## HfTi2O6 [P2/c]
r2SCAN results
average volume per atom: 10.6 Å^3/atom

## trigonal Mn$_3$Si$_2$Se$_6$ [P-31c]
r2SCAN results
average volume per atom: 22.5 Å^3/atom

## W10O29 [P2/m]
r2SCAN+U results
average volume per atom: 13.8 Å^3/atom
experimental value: volume = 13.67 Å³/atom (diffraction)

## rhombohedral HgAs [R-3m]
r2SCAN+rVV10 results
average volume per atom: 27.0 Å^3/atom

## monoclinic Y$_6$PSe$_2$S$_3$ [C2/m]
r2SCAN results
average volume per atom: 22.4 Å^3/atom

## CaCu5-type LaNi$_5$
PET-OMat-S (machine-learned potential) results
average volume per atom: 14.2 Å^3/atom
experimental value: volume = 14.46 Å³/atom (diffraction)

## Hf2In3 [P4/m]
r2SCAN results
average volume per atom: 21.6 Å^3/atom

## orthorhombic CoPtZn$_6$ [Fmmm]
r2SCAN results
average volume per atom: 13.7 Å^3/atom

## orthorhombic Ca$_3$Pt$_2$Ga$_3$ [Cmcm]
r2SCAN results
average volume per atom: 21.7 Å^3/atom

## orthorhombic CaTi$_2$O$_5$ [Cmcm]
r2SCAN results
average volume per atom: 12.6 Å^3/atom

## Ga7N2P5 [I-4m2]
GFN1-xTB (tight binding) results
average volume per atom: 19.6 Å^3/atom

## TlMg2OsO6 [P-31c]
HSE06 results
average volume per atom: 11.9 Å^3/atom

## orthorhombic LaAg$_3$Si$_2$ [Cmmm]
HISS+SOC results
average volume per atom: 19.5 Å^3/atom

## tetragonal Ta$_2$NbMo$_3$ [I4/mmm]
PBEsol results
average volume per atom: 16.3 Å^3/atom

## brookite TiO$_2$ [Pbca], under biaxial strain of +0.75% in the (001) plane
CHGNet 0.3.0 (machine-learned potential) results
average volume per atom: 11.1 Å^3/atom
experimental value: unstrained TiO2 (Pbca): volume = 10.72 Å³/atom (diffraction)

## tetragonal Fr$_5$CuO$_2$Se [P4/mmm]
r2SCAN+rVV10 results
average volume per atom: 37.5 Å^3/atom

## orthorhombic Zr$_6$FeCd$_5$ [Immm]
r2SCAN results
average volume per atom: 20.6 Å^3/atom

## Na4CdAs2 [R-3m], +2.4% biaxial strain in the (0001) plane
r2SCAN results
average volume per atom: 29.4 Å^3/atom

## Ca3Ni2Ga9 [Immm]
r2SCAN results
average volume per atom: 17.6 Å^3/atom

## B2 PdBe [Pm-3m]
PBEsol results
average volume per atom: 10.9 Å^3/atom
experimental value: volume = 11.13 Å³/atom (diffraction)

## tetragonal Sc$_2$ZrFe$_2$Ru$_4$Sb$_3$ [I4/mmm]
PBEsol results
average volume per atom: 15.4 Å^3/atom

## monoclinic BaSnO$_2$ [P2$_1$/c]
r2SCANh results
average volume per atom: 19.7 Å^3/atom

## monoclinic TiV$_2$O$_6$ [Cm]
r2SCAN+U results
average volume per atom: 10.9 Å^3/atom

## TiPtHg [P4/nmm]
LDA results
average volume per atom: 16.8 Å^3/atom